Calculated properties

Co3Ge2S2 in #166 by GGA-PBEsol -> volume 13.2 Å³ per atom
xifengite (Fe5Si3) by r²SCAN -> bulk modulus 180 GPa [measured: bulk modulus 172 GPa (Synchrotron XRD to 96 GPa)]
SbTeI in #12 by r2SCAN+SOC (remark: The undoped crystal's own electrons and holes change the coefficient by 10 μV/K or more up to 10¹⁹ per cm³ at 900 K, and the second set's often at heavier doping and lower temperature too. Those values hang on the gap, and on giving electrons and holes the same relaxation time. r2SCAN usually makes a gap too narrow. HSE06 gives these bands a gap of 1.04 eV) -> undoped Seebeck coefficient with scattering by density of states (600 K) -676 μV/K, undoped Seebeck coefficient with scattering by density of states (900 K) -456 μV/K
HfCuSi in I4/mmm by r²SCAN -> shear modulus 103 GPa, Young's modulus 254 GPa, Poisson ratio 0.24, density 9.89 g/cm³, hydrostatic bulk modulus 160 GPa, universal anisotropy index 0.25
ZrNiPt6 in #12 by r²SCAN -> plasma frequency 3.23 eV, rms Fermi velocity 2.70 ×10⁵ m/s, resistivity times mean free path 14.7 ×10⁻¹⁶ Ω m², lowest plasma frequency 2.97 eV, highest plasma frequency 3.40 eV, resistivity times mean free path along best axis 13.3 ×10⁻¹⁶ Ω m²
PdTe2 in R-3m by r²SCAN -> bulk modulus 41 GPa [measured: PdTe2 (trigonal layered CdI2-type, P-3m1): bulk modulus 62.9 GPa (powder, 300 K, high-pressure XRD)]
Cs2GeBr4ClI in #107 by GGA-PBEsol -> volume 34.6 Å³ per atom
C8H5FeNO2 in #19 by r2SCAN+rVV10 -> energy above hull 319 meV/atom, cohesive energy 5.36 eV/atom, density 1.79 g/cm³
Ta2Ni/BAs (001) stack by r²SCAN -> interface energy 1.26 J/m²
AgTeF6 in #163 by r²SCAN -> states at the Fermi level 0.24 per eV per atom
TiN (001) coating on BaO-terminated BaTiO3 (001) (cubic perovskite type) by r2SCAN+rVV10 with HSE06 band edges (remark: the interface didn't stay intact) -> electron barrier 0.25 eV
C2H4AlCl4Cu in Pna21 by r2SCAN+SOC -> r2SCAN gap with the coupling 3.86 eV
Al4GeO8 in #12, N-for-O substitution, crystallographic site 4i, (x, y, z) = (0.44, 0, 0.08) by HSE06 (remark: further charges may be stable) -> transition level above valence band (0/-1) 2.78 eV, transition level below conduction band (0/-1) 3.17 eV
Fe2IrGa in #123 by r²SCAN -> density 11.79 g/cm³, energy above competing phases 36 meV/atom, cohesive energy 5.07 eV/atom, states at Fermi level 0.48 per eV per atom
RuB3 in #164 by r²SCAN -> density 6.70 g/cm³, energy above competing phases 39 meV/atom, cohesive energy 6.41 eV/atom, states at Fermi level 0.15 per eV per atom
Tl6OSe2 in #12 by r2SCAN+rVV10 shifted to the HSE06 gap -> calculated onset above band gap 0.92 eV, onset of direct absorption at 10 per μm 1.49 eV, direct absorption at 589 nm 29 per μm, efficiency of an ideal solar cell 0.5 μm thick by direct absorption 0.1 %
HfZrNiS4 in #8, under biaxial strain of +1% in the (001) plane by PBEsol+DMFT -> largest lasting moment of a d shell in the paramagnet 0.032 μB, largest instantaneous moment of a d shell 0.998 μB
AgPbBr4 in #14 by r2SCAN+rVV10 -> states at the Fermi level per eV per atom of its element (Ag 4d) 0.92, states at the Fermi level per eV per atom of its element (Pb 6s) 0.24, states at the Fermi level per eV per atom of its element (Pb 6p) 0.067, states at the Fermi level per eV per atom of its element (Br 4p) 0.76
RaHfSi3O9 in #188 by r²SCAN -> calculated band gap 5.16 eV
amorphous Zr20.3Pb19.5O60.2 by r2SCAN+rVV10 (remark: a learned potential made the glass) -> harmonic heat capacity (100 K) 0.148 J/(g K), harmonic heat capacity (150 K) 0.205 J/(g K), harmonic heat capacity (200 K) 0.247 J/(g K), harmonic heat capacity (250 K) 0.276 J/(g K), harmonic heat capacity (300 K) 0.296 J/(g K), harmonic heat capacity (400 K) 0.321 J/(g K)
CuNb2Se4S2 in C2/m by r2SCAN+rVV10 -> elastic constant (C46) -2.1 GPa
Fe2CoNi in #123 by GGA-PBEsol -> density of states within about 0.2 eV of the Fermi level 1.124 states/eV per atom, mean Fermi velocity 3.002 10⁵ m/s, spin polarisation near the Fermi level -36.47 %, shear modulus (Hill average) 72.12 GPa, Young's modulus (Hill average) 190.9 GPa, elastic constant C11 215.1 GPa
PtP2S6 in #146 by r2SCAN+rVV10 -> highest phonon frequency 597 cm-1, highest longitudinal phonon frequency at gamma 597 cm-1, mean phonon frequency 282 cm-1, Debye temperature of the mean phonon frequency 542 K, widest phonon gap 102 cm-1, zero point energy 52.5 meV/atom
C7H11NOS in #2 by r2SCAN+rVV10 -> energy above hull 103 meV/atom, cohesive energy 4.53 eV/atom, density 1.49 g/cm³